DFT results

Formula; Space group; Case; Theory; Remark; Result; lab value
C12H10N4O2; P21/c; -; r2SCAN+rVV10; -; conduction-band effective mass 2.70 m_e; -
CaZnBi2; P4/nmm; -; r2SCAN+rVV10; -; "⟨V_Bader⟩(Ca) 15.3 Å³; ⟨V_Bader⟩(Zn) 18.6 Å³; ⟨V_Bader⟩(Bi) 37.2 Å³"; -
silver aluminum lead selenide (AgAlPbSe4); I-4, tetragonal; -; SCAN+rVV10; -; directional harmonic mean hole mass ⟨1/mh*⟩⁻¹ 0.273 m_e; -
NaMnBi intermetallic; P4/nmm, tetragonal; -; r2SCAN+rVV10; -; Mn-projected spin moment magnitude from a calculation with spin-orbit coupling 4.25 Bohr magnetons; -
CrMnAl2 intermetallic; P4mm, tetragonal; -; DFT-r2SCAN; -; "dNN(Cr–Mn) 2.57 angstrom; dNN(Cr–Al) 2.60 angstrom; dNN(Mn–Al) 2.60 angstrom"; -
yttrium aluminum carbide (YAlC); Cmcm, orthorhombic; -; DFT-r2SCAN; -; "plasma frequency along the a axis 2.4 eV; Drude plasma frequency along b 2.5 eV; ωp (E ∥ c) 3.4 eV"; -
Mg3Ag2In3 intermetallic; R32, rhombohedral; -; DFT-r2SCAN; -; "ε″ (interband, 3 eV) 8.3; ε″ (interband, 5 eV) 1.7"; -
CaAgSn3; Cm; -; DFT-r2SCAN; -; "Ca 3d projected DOS at the Fermi level (states/eV per Ca atom) 0.19; Ag 4d projected DOS at the Fermi level (states/eV per Ag atom) 0.041; Sn 5s projected DOS at the Fermi level (states/eV per Sn atom) 0.042; Sn 5p projected DOS at the Fermi level (states/eV per Sn atom) 0.29"; -
La2Sc4Ge3O2; I4/mmm, tetragonal; -; DFT-r2SCAN; -; "dNN(Sc–O) 2.17 angstrom; dNN(La–O) 2.65 angstrom; dNN(Sc–Ge) 2.82 angstrom"; -
Ba3SrMg8 intermetallic; P3m1, trigonal; -; DFT-r2SCAN; -; "elastic constant C11 43.4 GPa; elastic constant C12 15.9 GPa; elastic constant C13 10.0 GPa; elastic constant C33 52.6 GPa; elastic constant C44 13.1 GPa; elastic constant C14 0.8 GPa"; -
LiCuF6; C2/c; -; DFT-r2SCAN; -; conduction-band effective mass 1.60 m_e; -
Heusler Pd2HfAl; -; -; DFT-r2SCAN; -; unit cell dimension a 6.390 angstrom; a = 6.373 Å (polycrystal, powder X-ray diffraction)
mercury cadmium zinc telluride (Hg2Cd2ZnTe5); I-4m2, tetragonal; conduction electrons; r2SCAN + spin-orbit coupling; The undoped crystal's own electrons and holes change the coefficient by 10 μV/K or more up to 10¹⁸ per cm³ at 600 K and up to 10¹⁸ at 900 K, and the second set's often at heavier doping and lower temperature too. Those values hang on the gap, and on giving electrons and holes the same relaxation time. r2SCAN usually makes a gap too narrow. HSE06 gives these bands a gap of 0.60 eV; "S (900 K, doping 1e+18 cm⁻³) -153 uV/K; S (900 K, doping 1e+19 cm⁻³) -123 uV/K"; -
Ge3AsP2; C2/m, monoclinic; conduction electrons; r2SCAN + spin-orbit coupling; The undoped crystal's own electrons and holes change the coefficient by 10 μV/K or more up to 10¹⁹ per cm³ at 900 K, and the second set's often at heavier doping and lower temperature too. Those values hang on the gap, and on giving electrons and holes the same relaxation time. r2SCAN usually makes a gap too narrow. HSE06 gives these bands a gap of 1.07 eV; "S (600 K, doping 1e+18 cm⁻³) -620 uV/K; S (600 K, doping 1e+19 cm⁻³) -428 uV/K; S (600 K, doping 1e+20 cm⁻³) -251 uV/K; S (600 K, doping 1e+21 cm⁻³) -117 uV/K"; -
hafnium telluride (Hf3Te); I-4, tetragonal; -; DFT-r2SCAN; -; computed Eg^SOC 0.00 eV; -
rutile-type MnF2; -; -; r2SCAN+U; -; atomic volume 13 Å³/atom; volume 13.11 Å³/atom (diffraction)